First-principles data

Within AMSET (on r2SCAN's bands), Mg₃TeSe₂ (space group P6₃/mmc, #194) (wavelength: 355, thickness: 2000, diameter: 80, bias: 5, gap: HSE06, bands: semilocal) is found to have a μ_e in the photodiode of 48.4 cm²/Vs and a photodiode hole mobility μ_h of 49.0 cm²/Vs.
SnAu₄MgSc₂ (space group R-3m, #166) was studied in r2SCAN meta-GGA, where its density of electronic states at ε_F equals 0.48 per eV per atom.
CoCrB₂O₆ (space group R-3, #148) (at a temperature of 300 K) was studied in r2SCAN+U, where its 50% thermal conductivity accumulation frequency at 100 nm grain size equals 185 cm⁻¹ and its 90% thermal conductivity accumulation frequency at 100 nm grain size equals 332 cm⁻¹.
Within r2SCAN meta-GGA, Li8TaNb7O24 (space group R3) (at 300 K) is found to have a lattice contribution to the thermal conductivity parallel to a of 3.5 W/(m K), a lattice thermal conductivity along [010] of 3.5 W/(m K) and a κ_L along c of 4.2 W/(m K).
Within DFT (PBEsol), Zr₃As (space group P4₂/n, #86) is found to have a plasma frequency ω_p of 1.6 eV, a root mean square electron velocity on the Fermi surface of 0.15 ×10⁶ m/s, an ω_log of 16 meV, a coupling-weighted RMS phonon energy of 18 meV, a λ⟨(ħω)²⟩ of 150 meV² and an energy below which phonons contribute 50% of the EPC constant λ of 16 meV.
Ni(111) on ThO2(110) (fluorite structure) was studied in r2SCAN+rVV10 with HSE06 band edges, where its Schottky barrier Φ_n equals 3.08 eV.
LaScPd2Zn2 (space group P-3m1) was studied in r2SCAN meta-GGA (remark: metallic, and in good metals electrons carry most of the heat), where its bulk/shear modulus ratio equals 4.57, its longitudinal elastic wave velocity (v_l) equals 3.90 km s⁻¹, its transverse elastic wave velocity v_t equals 1.60 km s⁻¹, its Debye velocity equals 1.82 km s⁻¹, its Debye temp. equals 200 K and its glass limit of κ_lat equals 0.54 W/(m K).
BiTiS2 (space group P3m1) was studied in r2SCAN+rVV10, where its electric field gradient V_zz at Bi equals 63.8 ×10²¹ V/m², its bismuth electric field gradient (EFG) asymmetry parameter equals 0.00, its unsigned quadrupole coupling constant (QCC) of Bi equals 651 MHz, its highest nuclear quadrupole resonance frequency of bismuth equals 109 MHz, its electric field gradient V_zz at Ti equals -2.52 ×10²¹ V/m² and its titanium electric field gradient (EFG) asymmetry parameter equals 0.00.
Within HSE06 hybrid DFT, Al₅P₂AsSb₂ (space group R3m, #160) is found to have a calculated minimum direct band gap of 1.076 eV.
Ga₄Pd₂Y (space group Pnma, #62) was studied in r2SCAN meta-GGA, where its density of electronic states at ε_F equals 0.33 per eV per atom.
Within SevenNet-0 (machine-learned potential), Ba2MgAl7 (space group P-4m2) is found to have a volume of 25 Å3/atom.
Within r2SCAN+SOC, NiLaO₃ (space group R-3c, #167) (-1.2% [1-100] uniaxial strain) (remark: doubtful: the cells may differ in a second way, such as a distortion that only some of them made, so their differences needn't come from the stated change) is found to have a volume of 11 Å3/atom. Experimentally, unstrained NiLaO3 (R-3c) has a volume of 11.30 Å³/atom (diffraction).
Within r2SCAN+rVV10, the ZrSe₂/MoₓW₁₋ₓSe₂ (x = 0.75) vdW heterojunction is found to have an interlayer binding energy per unit area of 15.77 meV/Å², a van der Waals gap of 3.456 Å and a dipole-induced potential step at the interface of 0.066 eV.
Within HSE06 hybrid DFT, Ce5ZrN6 (space group C2/m) is found to have a magnitude of the largest Ce magnetic moment within atomic spheres of 0.89 μ_B.
Within r2SCAN+D3(BJ), Bi₂Zn₃S₂Cl₈ (space group C2/m, #12) is found to have a CBM effective mass of 0.76 m₀.
Within r2SCAN meta-GGA, CrLaSe₃ (space group Pnma, #62) (at a temperature of 300 K) is found to have a phonon frequency at which cumulative κ_lat reaches 50% of the total of 54 cm⁻¹ and a phonon frequency at which cumulative κ_lat reaches 90% of the total of 121 cm⁻¹.